{"compound": "cubic ordered BaZr0.5Ti0.5Se3", "space_group": "Fm-3m, no. 225", "method": "DFT-PBEsol", "lowest ω_opt(Γ) (< 0 if imaginary) [cm⁻¹]": -59.21}
{"compound": "rhombohedral BiTi2NaO6", "space_group": "R3, no. 146", "method": "DFT-PBEsol", "lowest ω_opt(Γ) (< 0 if imaginary) [cm⁻¹]": 101.2, "mean high-frequency relative permittivity": 6.674, "polarization-averaged long-wavelength refractive index": 2.583, "Δn (ne − no)": -0.216, "experiment": "Na0.5Bi0.5TiO3 (alloy, R3c): refractive index = 2.346 (film, at 2066 nm, ellipsometry)"}
{"compound": "orthorhombic TaTi2Ge3", "space_group": "Pmmm, no. 47", "method": "DFT-PBEsol", "lowest ω_opt(Γ) (< 0 if imaginary) [cm⁻¹]": -100.9}
{"compound": "orthorhombic Al3W3Nb2TaTi3", "space_group": "Imm2, no. 44", "system": "(001) in-plane biaxial strain of +1%", "method": "PET-OMat-S+D3(BJ) (machine-learned potential)", "lowest ω_opt(Γ) (< 0 if imaginary) [cm⁻¹]": 66.03}
{"compound": "orthorhombic BiLiRb2", "space_group": "Cmcm, no. 63", "system": "(001) in-plane biaxial strain of -2%", "method": "DFT-PBEsol", "lowest ω_opt(Γ) (< 0 if imaginary) [cm⁻¹]": 38.26}
{"compound": "monoclinic HfSn2GeN4", "space_group": "Cm, no. 8", "method": "DFT-PBEsol", "lowest ω_opt(Γ) (< 0 if imaginary) [cm⁻¹]": 79.92}
{"compound": "MgSiO3", "space_group": "Pbca", "system": "+4.5% shear strain between [010] and [001]", "method": "DFT (r2SCAN)", "lowest ω_opt(Γ) (< 0 if imaginary) [cm⁻¹]": 81.64}
{"compound": "orthorhombic Au3Ba2Ge", "space_group": "Pmm2, no. 25", "method": "PET-MAD-S 1.6 (machine-learned potential)", "lowest ω_opt(Γ) (< 0 if imaginary) [cm⁻¹]": 45.34}
{"compound": "trigonal Zn7CaO8", "space_group": "P3m1, no. 156", "system": "+2.25% equibiaxial strain in (10-10), other strain components zero", "method": "DFT (r2SCAN)", "lowest ω_opt(Γ) (< 0 if imaginary) [cm⁻¹]": 88.92, "mean high-frequency relative permittivity": 4.219, "polarization-averaged long-wavelength refractive index": 2.054}
{"compound": "hexagonal Sn4GaZnRh6", "space_group": "P6/mmm, no. 191", "method": "DFT (r2SCAN)", "lowest ω_opt(Γ) (< 0 if imaginary) [cm⁻¹]": -104.5}
{"compound": "gamma-Si3N4", "system": "applied [001]–[110] shear of +5.4%", "method": "r²SCAN+D3(BJ)", "lowest ω_opt(Γ) (< 0 if imaginary) [cm⁻¹]": 313.4, "mean high-frequency relative permittivity": 4.902, "polarization-averaged long-wavelength refractive index": 2.214, "experiment": "unstrained Si3N4 (amorphous): electronic permittivity = 3.8, refractive index = 2.06 (at 436 nm)"}
{"compound": "orthorhombic Sn2Si2CGe3", "space_group": "Pmm2, no. 25", "method": "HISS", "lowest ω_opt(Γ) (< 0 if imaginary) [cm⁻¹]": 62.95}
{"compound": "orthorhombic ordered CdBeS0.5Se1.5", "space_group": "Amm2, no. 38", "method": "PET-MAD-S 1.6 (machine-learned potential)", "lowest ω_opt(Γ) (< 0 if imaginary) [cm⁻¹]": 46.04}
{"compound": "orthorhombic AlCuPt2", "space_group": "Pmmm, no. 47", "method": "MACE-MPA-0 (machine-learned potential)", "lowest ω_opt(Γ) (< 0 if imaginary) [cm⁻¹]": 84.04}
{"compound": "trigonal ordered PbBe2S1.5Se1.5", "space_group": "P3m1, no. 156", "method": "DFT-PBEsol", "lowest ω_opt(Γ) (< 0 if imaginary) [cm⁻¹]": -31.79}
{"compound": "In4AlAs4Sb", "space_group": "R3m", "system": "+1.5% shear strain between [1-100] and [11-20]", "method": "DFT (r2SCAN)", "lowest ω_opt(Γ) (< 0 if imaginary) [cm⁻¹]": 32.15}